Task: estimate the r2SCAN result for TaNbIr6 in P4/mmm, no. 123.
Answer: colour CIELAB (L*) 82, colour CIELAB (a*) 0.00, colour CIELAB (b*) -1 and colour CIELAB (C*) 1

Task: estimate the r2SCAN result for Sr4AlRuO8 in Cmmm, no. 65.
Answer: mean electron effective mass 7.10 m_e

Q: What does r2SCAN give for CeHf2N4 in Cmcm, no. 63?
A: The formation energy is -1.8 eV/atom.

Task: estimate the r2SCAN result for the CeCu2Ge2 (101) surface in I4/mmm, no. 139 (Cu termination above Ge).
Answer: work function 4.7 eV

Task: estimate the r2SCAN+rVV10 result for Ag2HgGeTe3S in Cm, no. 8.
Answer: mean on site force constant (Ag) 54 N/m, mean on site force constant (Hg) 59 N/m, mean on site force constant (Ge) 173 N/m, mean on site force constant (Te) 109 N/m and mean on site force constant (S) 122 N/m

Task: estimate the HSE06 result for Li2GeO3 in Cmc21, no. 36.
Answer: calculated least direct gap 5.65 eV
In experiments on Li2GeO3 (Cmc21), the optical gap is 6.0 eV.

Task: estimate the r2SCAN with HSE06 band edges result for Cr on O-terminated diamond(001) (remark: this method failed its lab check).
Answer: electron barrier 2.79 eV and hole barrier 2.51 eV

Q: What does HSE06 give for ZrCoNiSi2 in I-4m2, no. 119 (under uniaxial strain of +2% in the [001] direction)?
A: The lowest optical phonon at the zone centre (negative if imaginary) is 165.4 cm⁻¹.